DFT results

Formula  Symmetry  Case  Method  Remark  Result  measured
monoclinic Ba2Mg6Si2Ge  Cm  -  r2SCAN-L  -  DOS within ~0.4 eV of EF 0.374 states/eV per atom  -
monoclinic Fe3Co4  Cm  -  r2SCAN  -  density of electronic states at εF 0.64 per eV per atom  -
orthorhombic La2BiTe  Pmmn  -  r2SCAN  -  atomic volume 35.6 Å3/atom  -
triclinic ZnCo2SbO6  P1  -  r2SCAN+U  -  energy above the convex hull 97 meV per atom; crystallographic density Dx 6.26 g/cm^3; ΔHf (incl. SOC) -1.439 eV atom⁻¹  -
Mg3Nb6O11(11-20) (P-3m1) with a W(110) (Pm-3n) overlayer  -  -  r2SCAN+rVV10  -  shortest nearest-neighbour distance across the interface 1.99 Å; interfacial dipole shift 0.849 eV  -
monoclinic BiCu4Al7O16  P2/m  -  r2SCAN+U  -  crystallographic density Dx 5.38 g/cm^3; energy above the lowest-energy combination of other phases 140 meV per atom  -
CoZn  P4/nmm  -  r2SCAN  -  μ_0M_s 0.84 T; spin polarization at the Fermi level -56 %  -
hexagonal LaAuSn  P63mc  hole carriers  r2SCAN+SOC  The undoped crystal's own electrons and holes change the coefficient by 10 μV/K or more up to 10²⁰ per cm³ at 300 K, up to 10²⁰ at 600 K and up to 10²⁰ at 900 K, and the second set's often at heavier doping and lower temperature too. Those values, of which some even have their sign reversed, hang on the overlap, and on giving electrons and holes the same relaxation time. r2SCAN can close a real gap  thermopower at 600 K for a doping level of 1e+18 cm⁻³ -14 μV/K; thermopower at 600 K for a doping level of 1e+19 cm⁻³ -12 μV/K; thermopower at 600 K for a doping level of 1e+20 cm⁻³ 13 μV/K; thermopower at 600 K for a doping level of 1e+21 cm⁻³ 47 μV/K  -
VRuCoIn  P4mm  -  mBEEF  -  formation enthalpy -0.25 eV atom⁻¹  -
ZrNiSi  P63mc  (11-20) surface, 6.0 Å film  r2SCAN  doubtful: the cells may differ in a second way, such as a distortion that only some of them made, so their differences needn't come from the stated change  vacuum work function 4.31 eV  -
double perovskite Cs2AgAsCl6  -  -  r2SCAN+rVV10  -  calculated E_gap 1.42 eV  -
hexagonal MgMn4GaC2  P-6m2  -  r2SCAN  -  avg. Im ε_inter for λ from 800 to 2500 nm 44  -
Cu(111) (Fm-3m) with an YbIn(111) (Pm-3m) overlayer, lattice match 2  -  -  r2SCAN+rVV10  -  work of separation (WoS) 2.51 J/m^2; shortest nearest-neighbour distance across the interface 2.61 Å; contact potential difference (CPD) -0.487 eV  -
PbTiO3(110) (Pm-3m) with a Ti2AlC(0001) (P63/mmc) overlayer  -  -  r2SCAN+rVV10  this method failed a lab check: work of separation  work of separation (WoS) 3.72 J/m^2  -
triclinic C2H12N2O16S3U2  P1  -  r2SCAN+rVV10  -  effective density of states for holes at room temperature 9.5e+20 per cm³; VB1–VB2 splitting 0.03 eV  -
monoclinic aluminum orthotantalate (AlTaO4)  P2/c  -  G0W0 with spin-orbit coupling  -  calculated E_gap 5.98 eV  -
C6H13ClN2  Cmc21  at 3 GPa  rev-vdW-DF2  -  atomic volume 7.0 Å3/atom  C6H13ClN2 (Cmc21) at ambient pressure: volume = 8.63 Å³/atom (295 K, diffraction)
rhombohedral SrAg4Sb2  R-3m  neutral Va(Sr), Sr-rich growth conditions  r2SCAN  -  E_form 3.13 eV  -
rhombohedral Na2Ni3Cl8  R-3m  -  r2SCAN+U  -  formation enthalpy -1.34 eV atom⁻¹  -
monoclinic C6H4N2O10Zn  C2/c  -  r2SCAN+rVV10  -  per-atom electron population of the occupied N(2p) states 1.9; occupied N 2p band center relative to the valence band maximum -7.74 eV; per-atom electron population of the occupied H(1s) states 0.3; occupied H 1s band center relative to the valence band maximum -7.40 eV  -
orthorhombic HfGeTe3  Pnma  -  r2SCAN+rVV10  -  hole eff. mass (b direction) 0.47 m_0; hole effective mass along [001] 2.1 m_0; hole effective mass along the a axis 2.1 m_0  -
orthorhombic Sc12Co5Sb  Immm  -  r2SCAN  -  atomic volume 19.5 Å3/atom  -
tetragonal SrIrPdSn2  P4/nmm  -  r2SCAN  -  width of the photon-energy range with hyperbolic dispersion 0.00 eV; avg. Im ε_inter for λ from 800 to 2500 nm 38  -
Ti3W  Immm  -  PBEsol  -  atomic volume 16.2 Å3/atom  -
AgCuNi2F8  Cmmm  -  r2SCAN  -  formation enthalpy -1.89 eV atom⁻¹  -
bilayer ZrBr  -  -  r2SCAN+rVV10  this method failed a lab check: normal stiffness  normal interface stiffness (Knn) 55.9 GPa/nm  -
tetragonal FeCoPdNi  P4mm  -  PBEsol+DMFT  -  largest lasting magnetic moment of any d shell in the paramagnetic regime 2.562 Bohr magnetons; largest equal-time local magnetic moment of any d shell 2.798 Bohr magnetons  -
rhombohedral Tl2YInBr6  R3  -  r2SCAN+rVV10  -  per-atom electron population of the occupied In(5p) states 0.8; per-atom electron population of the occupied Br(4p) states 5.4; occupied Br 4p band center relative to the valence band maximum -2.31 eV  -
Ba3MoN4  Pbca  -  r2SCAN  -  modulus of elasticity in shear 21.5 GPa; elastic modulus 56.4 GPa; transverse contraction ratio 0.31; crystallographic density Dx 5.44 g/cm^3; bulk modulus −V(∂P/∂V) 48.0 GPa; universal anisotropic index 0.62  -
CaLaPd6  P-6m2  -  r2SCAN  -  unscreened Drude ħω_p 3.62 eV; lowest unscreened intraband plasma energy over electric-field directions 3.51 eV; lowest plasmon energy 9.82 eV; solar absorptance of an opaque sample 49 %; T_vis of a 10 nm film 28 %; width of the photon-energy range with hyperbolic dispersion 0.00 eV  -
tetragonal CeCrPO  P4/nmm  -  r2SCAN  -  net magnetization 0.00 Bohr magnetons per atom  -
LiCuAl2Te4  I-4  -  r2SCAN+rVV10  -  bulk modulus B 44 GPa  -